Computed values

When TlAg₆O₁₁N in #42 is calculated with r2SCAN, the ε″ (interband, 3 eV) is 7.0 and the ε″ (interband, 5 eV) is 2.2.
We ran Boltzmann equation in r2SCAN on SnBa₂ in #225 (temperature: 300) and found that its r²SCAN-calculated mean κph at 300 K is 2.28 W m-1 K-1, its lowest principal lattice thermal conductivity at 300 K from the phonon Boltzmann equation with r2SCAN force constants is 2.28 W m-1 K-1, its anisotropy factor κ_lat(max)/κ_lat(min) at T = 300 K from the BTE with the r2SCAN meta-GGA is 1.00, its average phonon broadening relative to mode frequency at 300 K from the BTE with the r2SCAN functional is 3.39 % and its relative coherence contribution to the lattice thermal conductivity at 300 K (BTE, r2SCAN) is 3.24 %.
When Zr₃N₂ in #166 is calculated with r2SCAN, the heat of formation is -1.59 eV atom⁻¹.
When zircon-type TmPO₄ is calculated with r2SCAN, the Pugh ratio (K/G) is 2.16, the P-wave velocity VP is 6.46 km s⁻¹, the transverse elastic wave velocity vt is 3.46 km s⁻¹, the average acoustic velocity is 3.86 km s⁻¹, the θ_Debye is 510 K and the κL,min is 1.5 W m-1 K-1.
We ran Boltzmann equation in r2SCAN+rVV10 on ZnCdK₂P₂ in #51 (temperature: 300) and found that its directionally averaged lattice thermal conductivity κL at 300 K from the r2SCAN phonon BTE is 2.63 W m-1 K-1, its lattice thermal conductivity along the least conductive direction at 300 K (dispersion-corrected r2SCAN) is 1.22 W m-1 K-1, its lattice thermal conductivity anisotropy κ_max/κ_min at 300 K (dispersion-corrected r2SCAN) is 2.9, its mean relative phonon linewidth at 300 K (dispersion-corrected r2SCAN) is 1.6 % and its relative coherence contribution to the lattice thermal conductivity at 300 K (BTE, r2SCAN) is 4.84 %.
When Rb2U3NpO12 in R-3m is calculated with r2SCAN, the site-resolved magnetic moment (U) is 0.60 Bohr magnetons and the site-resolved magnetic moment (Np) is -1.03 Bohr magnetons.
When BiLaO₄ in #15 is calculated with r2SCAN, the r2SCAN phonon thermal conductivity κph in the direction of best heat conduction at 300 K is 5.46 W m-1 K-1.
When Al₇AuBa₂ in #99 is calculated with r2SCAN, the occupation n_5p per Ba atom is 5.9, the occupied Ba 5p band centre relative to EF is -13.29 eV, the occupation n_5d per Au atom is 9.6, the occupied Au 5d band centre relative to EF is -5.24 eV, the occupation n_3p per Al atom is 2.4 and the occupied Al 3p band centre relative to EF is -2.78 eV.
We ran SevenNet-0 (machine-learned potential) on In₂AuTi in #123 (remark: without LO-TO splitting) and found that its highest-frequency Γ mode without LO–TO splitting is 190 cm⁻¹.
When Cu₃Pt in #221 is calculated with PBEsol, the heat of formation is -0.13 eV atom⁻¹. Measurements on it find a formation enthalpy of -43.19 kJ/mol (powder, direct synthesis calorimetry).
When C₂₀H₃₉N₅O₇ in #1 is calculated with r2SCAN+rVV10, the electron effective mass mn* (density of states) is 12 m₀, the CB effective density of states at 300 K is 9.8e+20 cm^-3, the gap to the next-higher conduction band is 0.10 eV, the effective mass (holes) is 12 m₀, the DOS effective mass m*_DOS (holes) is 6.9 m₀ and the VB effective density of states at 300 K is 4.5e+20 cm^-3.
When TaMgB₄ in #191 is calculated with r2SCAN, the unscreened free-electron (Drude) plasma energy is 5.70 eV, the minimum unscreened ħω_p over polarizations is 5.08 eV, the position of the lowest plasmon resonance is 6.03 eV, the interband transition threshold is 0.58 eV, the αs (opaque sample) is 48 % and the visible light transmittance of a 10 nm film is 29 %.